Computed values

cubic LiSr2(CN2)Br3 [Fd-3m], nitrogen vacancy
functional: HSE06 hybrid DFT
ε(1+/0) − Ev: 4.29 eV
Ec − ε(1+/0): 0.93 eV
ε(0/1-) − Ev: 4.62 eV
Ec − ε(0/1-): 0.60 eV
ε(1-/2-) − Ev: 5.04 eV
Ec − ε(1-/2-): 0.18 eV

low quartz (SiO2)
functional: r2SCAN meta-GGA
rate of change of the band gap with pressure: 91.3 meV/GPa
calculated ∂Eg/∂(ln V): -3.55 eV
calculated V(∂Eg^dir/∂V): -3.02 eV
B: 38.9 GPa
lab value: bulk modulus 37.1 GPa (alpha-quartz, single crystal, ultrasonic)

hexagonal CuAu5 [P-62m]
functional: r2SCAN meta-GGA
unscreened intraband plasma energy: 8.25 eV
smallest principal Drude plasma energy ħω_p: 8.14 eV
−ε1/ε2 at 633 nm: 1.0
αs (opaque sample): 22 %
visible transmittance T_vis at a film thickness of 10 nm: 40 %
width of the photon-energy range with hyperbolic dispersion: 0.00 eV

tetragonal Cu4SiP8 (100) surface [I4_1/a], top layer P, then Cu
functional: r2SCAN meta-GGA
surface energy γ: 0.82 J/m²

chalcopyrite MgSnP2
functional: HSE06+D3
E_form: -0.37 eV atom⁻¹

triclinic SiGe3N4O2 [P1], under biaxial strain of +3% in the (001) plane
functional: DFT (PBEsol)
average electron effective mass: 0.36 mₑ

rhombohedral LaCu2Zn [R-3m]
functional: r2SCAN meta-GGA
unscreened intraband plasma energy: 5.08 eV
smallest principal Drude plasma energy ħω_p: 3.22 eV
lowest bulk plasmon energy: 11.96 eV
−ε1/ε2 at 633 nm: 0.71
αs (opaque sample): 36 %
visible transmittance T_vis at a film thickness of 10 nm: 35 %

monoclinic Ni2Cu3Zn4 [C2/m]
functional: r2SCAN meta-GGA
imaginary part of the interband dielectric function at 3 eV: 11
imaginary part of the interband dielectric function at 5 eV: 8.0

Fr2MnCl5 [I4mm]
functional: r2SCAN+U+rVV10
Curie temperature TC: 19 K
molecular-field ordering temperature: 24 K
Weiss temperature: 24 K
total magnon bandwidth W_mag: 6.3 meV
spin stiffness D: 26 meV Å²
exchange stiffness A: 0.15 pJ/m

orthorhombic La4O4TeS [Cmmm]
functional: DFT-LDA
hole effective mass (harmonic mean over directions): 0.597 mₑ

hexagonal SmHI2 [P6_3/mmc]
functional: rev-vdW-DF2
remark: 4f levels left out
calculated electronic band gap of an unsupported layer: 3.30 eV

tetragonal MnNi5Sb [P4/mmm]
functional: r2SCAN meta-GGA
Mn-site Vzz: -0.86 ×10²¹ V/m²
asymmetry parameter η of the Mn EFG tensor: 0.00
magnitude of the Mn quadrupole coupling constant: 6.88 MHz
highest Mn NQR frequency: 2.07 MHz
Sb-site Vzz: -9.07 ×10²¹ V/m²
asymmetry parameter η of the Sb EFG tensor: 0.00

diamond cubic Si [Fd-3m], interstitial carbon adjacent to arsenic at a substitutional site
functional: HSE06 hybrid DFT
pairing energy for Fermi energy at the valence band edge (energy released on pairing): -0.12 eV
pairing energy for Fermi energy at mid-gap (energy released on pairing): 0.21 eV
pairing energy for Fermi energy at the conduction band edge (energy released on pairing): 0.87 eV
pairing energy for neutral defects (energy released on pairing): 0.67 eV

orthorhombic HfTi2S [Cmcm]
functional: r2SCAN meta-GGA
electron occupation of the 5d subshell per hafnium atom: 3.2
band center ε_5d − EF of occupied Hf states: -2.05 eV
electron occupation of the 3d subshell per titanium atom: 3.0
band center ε_3d − EF of occupied Ti states: -1.56 eV
electron occupation of the 3p subshell per sulfur atom: 4.4
band center ε_3p − EF of occupied S states: -6.46 eV

triclinic Rb4Th2(P2Se6)3 [P-1], phosphorus vacancy, Wyck. 2i, x/a = 0.22, y/b = 0.09, z/c = 0.85
functional: r2SCAN+rVV10 with HSE06 band edges
remark: further charges may be stable
ε(1+/1-) − Ev: 1.20 eV
Ec − ε(1+/1-): 1.14 eV

monoclinic GaAl2As3 [Cc], hole self-trapping
functional: r2SCAN meta-GGA
remark: no self-trapped carrier was found
trapping energy: 0.00 eV